Computed values

orthorhombic TaNi3AlGa [Pmmm], 2 + 2 superlattice by GGA-PBEsol → volume per atom 12.5 Å3/atom
cubic Ge32AsSe31 [Pm-3m] by r²SCAN → volume per atom 22.0 Å3/atom
triclinic Be2AlGaSi2N6 [P1] by SevenNet-l3i5 (machine-learned potential) → volume per atom 9.3 Å3/atom
cubic cesium lead tribromide [Pm-3m] by MACE-MPA-0 (machine-learned potential) → volume per atom 43.5 Å3/atom [measured: volume 40.45 Å³/atom (diffraction)]
tetragonal ordered Ga0.2Al0.8 [I4/m] by r²SCAN → volume per atom 16.1 Å3/atom
KI [Fm-3m] by r²SCAN+rVV10 → volume per atom 43.0 Å3/atom [measured: volume 43.78 Å³/atom (diffraction)]
tetragonal NiPd6Cu [P4/mmm] by r²SCAN → volume per atom 14.1 Å3/atom
monoclinic Al4Se3STe2 [C2] by PET-MAD-S 1.6 (machine-learned potential) (remark: doubtful: this method may have relaxed the cell to another structure than the given one) → volume per atom 23.5 Å3/atom
monoclinic Mg2AlTi9N12 [P2/m] by r²SCAN → volume per atom 9.4 Å3/atom
rhombohedral TlMgGaO4 [R3m] by r²SCAN → volume per atom 12.2 Å3/atom
tetragonal Pb2SnZn2Se5 [I4mm] by r²SCAN → volume per atom 25.7 Å3/atom
NaCdF3 [R3c], +2% uniaxial strain along [11-20] by SevenNet-l3i5 (machine-learned potential) → volume per atom 15.1 Å3/atom
hexagonal Cu6AuSi [P-6m2] by r²SCAN → volume per atom 12.4 Å3/atom
tetragonal Rh6IrZn [P4/mmm] by r²SCAN → volume per atom 13.8 Å3/atom
tetragonal ScTiCo4Al2 [P4/mmm] by r²SCAN → volume per atom 12.8 Å3/atom
monoclinic InTi2I6 [C2] by r²SCAN+U+rVV10 → volume per atom 38.4 Å3/atom
CaLaPd2As2 [C2/m] by GGA-PBEsol → volume per atom 21.2 Å3/atom
Ti3ON [Imm2] by r²SCAN → volume per atom 11.2 Å3/atom
monoclinic Ba3Cr2O8 (barium chromate(V)) [C2] by r²SCAN+U → volume per atom 15.7 Å3/atom [measured: Ba3Cr2O8 (R-3m): volume 15.74 Å³/atom (diffraction)]
orthorhombic LaPt3Ge [Cmcm] by r²SCAN → volume per atom 19.4 Å3/atom
tetragonal TaAl3 (tantalum trialuminide) [I4/mmm] by r²SCAN → volume per atom 15.7 Å3/atom
rhombohedral CaSc2Pd4Zn [R-3m] by r²SCAN → volume per atom 17.9 Å3/atom
InGa [Pmmn] by r²SCAN → volume per atom 22.3 Å3/atom
orthorhombic MgZn2S2Te [Imm2], -1.6% uniaxial strain along [100] by GGA-PBEsol → volume per atom 23.0 Å3/atom
MnPtNi4 [Cmmm], -1.5% uniaxial strain along [100] by HSE → volume per atom 12.6 Å3/atom
hexagonal Au2InSn [P-6m2], 1 + 1 superlattice by r²SCAN+D3(BJ)-ATM → volume per atom 22.2 Å3/atom
Sr2OsH6 [Fm-3m] by r²SCAN → volume per atom 12.3 Å3/atom
rhombohedral PdTiS2 [R-3m] by r²SCAN → volume per atom 18.3 Å3/atom
monoclinic Y5O4(TeO3)2Br3 [C2/m] by r²SCAN → volume per atom 17.4 Å3/atom
tetragonal ThHfO4 [I41/a] by r²SCAN+rVV10 → volume per atom 13.3 Å3/atom
tetragonal KBa2SbO [P4/mmm] by DFT-LDA → volume per atom 28.6 Å3/atom
orthorhombic LaO(O2) [Cmcm] by r²SCAN → volume per atom 13.5 Å3/atom